Computed values

Sc2AgS (scandium silver sulfide) (Cmcm)
functional: DFT (r2SCAN)
mean Sc Bader volume: 11.8 Å^3
mean Ag Bader volume: 28.0 Å^3
mean S Bader volume: 25.7 Å^3

rhombohedral K2Sn2O3 (R-3m)
functional: DFT (r2SCAN)
remark: has imaginary modes; without LO-TO splitting
highest optical phonon frequency at Γ: 720 cm⁻¹

Ni4Pd2InSn (Amm2)
functional: OFR2
remark: doubtful: it includes the strain energy of another functional's geometry
E_f: -0.2 eV/atom

Sr3Mn2FeO9 (strontium manganese iron oxide) (P3m1)
functional: DFT (PBEsol)
unit-cell parameter a: 5.372 Å
cell parameter along the c axis: 6.572 Å
mass density: 5.789 g/cm^3
average nearest-neighbour interatomic distance: 2.049 Å

BaPb2HgF8 (barium lead mercury fluoride) (Pmmm)
functional: DFT (r2SCAN)
mean Ba Bader volume: 23.6 Å^3
mean Pb Bader volume: 21.0 Å^3
mean Hg Bader volume: 18.1 Å^3
mean F Bader volume: 14.8 Å^3

molybdenum tetraphosphide (C2/c)
functional: DFT (r2SCAN)
ρλ product along the least favorable axis: 212 ×10⁻¹⁶ Ω m²

KCu3Se2 (potassium copper selenide) (C2/m), Va_Se⁰ center (6-fold site), 36-atom cell, μi = μi(pure element)
functional: DFT (r2SCAN)
formation energy E_f: 2.3 eV

Au5GaSb (gold gallium antimonide) (P4/mmm)
functional: DFT (r2SCAN)
E_f: 0.0 eV/atom

Ga2GePo (I-42d)
functional: r²SCAN+rVV10
volume-normalised absorption cross-section of a small spherical particle in water over 400–700 nm: 9.0 μm²/μm³
volume-normalised absorption cross-section of a small spherical particle in water over 700–1350 nm: 1.6 μm²/μm³

K(H2S)(SH) (Cmc21)
functional: r²SCAN+rVV10
E_f: -0.5 eV/atom

intermetallic PtAuAg2 (R-3m), +1.2% axial strain in the [0001] direction
functional: BEEF-vdW
electronic density of states near the Fermi level (within about 0.2 eV): 0.346 states/eV per atom
mean magnitude of the group velocity on the Fermi surface: 9.606 10⁵ m/s

intermetallic SrMg2In2 (I4/mmm)
functional: DFT (r2SCAN)
E_f: -0.4 eV/atom

C15H14BrNO (P-1)
functional: r²SCAN+rVV10 shifted to the HSE06 gap
static index of refraction (electronic only): 1.78
optical permittivity ε_opt: 3.18
589 nm refractive index: 1.83
long-wavelength Δn: 0.169
birefringence at 589 nm: 0.191
Abbe value: 25

B-ditantalum pentoxide, T = 600 K
functional: DFT (r2SCAN)
lattice thermal conductivity along the a axis: 3.6 W/m-K
phonon thermal conductivity along b: 4.8 W/m-K
c-axis lattice thermal conductivity: 5.7 W/m-K

GeSiTe3 (P-1)
functional: r²SCAN+D4
K0: 13 GPa

In3Ga5Sb8 (indium gallium antimonide) (P3m1)
functional: r²SCAN+D3(BJ)
cell volume per atom: 31 Å^3/atom

Rb3NpPu2S6 (rubidium neptunium plutonium sulfide) (C2/m), 237Np Mössbauer effect
functional: r²SCAN+rVV10
isomeric shift of Np referred to NpAl2: 21 mm/s

Y2FeAgC (P4/mmm)
functional: DFT (r2SCAN)
interband contribution to ε2 at 0.5 eV: 50
interband contribution to ε2 at 0.75 eV: 29
interband contribution to ε2 at 1 eV: 21
interband contribution to ε2 at 1.25 eV: 13
interband contribution to ε2 at 1.5 eV: 10
interband contribution to ε2 at 2 eV: 15

K3CuAg2C6 (potassium copper silver carbide) (C2/m)
functional: PET-MAD-S 1.6+D3(BJ) (machine-learned potential)
E_f: 0.3 eV/atom

AgScV2O7 (C2)
functional: DFT (r2SCAN)
C46: 12.8 GPa

BaScSiF (P4/nmm), -1.5% (100) biaxial strain
functional: hybrid DFT (HSE06)
lowest zone-center optical phonon frequency (negative if imaginary): 64.44 cm⁻¹

silver diphosphide(001) (P21/c), P termination above Ag, from the bulk band edges
functional: DFT (r2SCAN)
surface electron affinity: 4.0 eV

MgAl2Br8 (C2/c)
functional: r²SCAN+rVV10
electric field gradient Vzz at Mg: -0.35 ×10²¹ V/m²
EFG asymmetry (Mg): 0.11
size of the Mg NMR quadrupolar coupling CQ: 1.66 MHz
max. NQR freq. (Mg): 0.498 MHz
electric field gradient Vzz at Al: -1.45 ×10²¹ V/m²
EFG asymmetry (Al): 0.34

LaMgPt2P2 (lanthanum magnesium platinum phosphide) (P-3m1)
functional: DFT (r2SCAN)
volume-normalised absorption cross-section of a small spherical particle in water over 400–700 nm: 17 μm²/μm³
volume-normalised absorption cross-section of a small spherical particle in water over 700–1350 nm: 8.9 μm²/μm³

potassium metatantalate (Cmmm)
functional: GLLB-SC
reciprocal of the direction-averaged inverse hole effective mass: 2.262 m0

intermetallic Ca2Pd2Cu(100) (Fdd2), 7.2 Å thick
functional: vdW-DF-cx
remark: doubtful: it includes the strain energy of another functional's geometry
specific surface energy: 1.4 J m-2

Ni2FeNbO6 (nickel iron niobium oxide) (R3)
functional: hybrid DFT (HSE06)
computed lowest direct bandgap: 3.54 eV

intermetallic Dy2Hg3 (P21/m)
functional: DFT (r2SCAN)
remark: 4f moments left out
total magnetic moment per atom: 0.0 μB per atom

KNdP4O12 (P21)
functional: DFT (r2SCAN)
E_f: -2.7 eV/atom

K2UCl6 (P-1)
functional: hybrid DFT (HSE06)
maximum absolute local magnetic moment on U (atomic-sphere integration): 1.87 Bohr magnetons

carborundum (P63mc)
functional: DFT (r2SCAN)
effective mass of electrons in the (001) plane: 0.35 m0
effective electron mass in the c direction: 0.70 m0
observed: SiC (4H, P63mc): electron mass 0.33 m_e (along c, M-L direction); SiC (6H, P63mc): electron mass 0.42 m_e (in the basal plane)

scheelite hafnium germanate
functional: DFT (r2SCAN)
K0: 238 GPa
observed: bulk modulus 242 GPa (high-pressure angle-dispersive powder X-ray diffraction)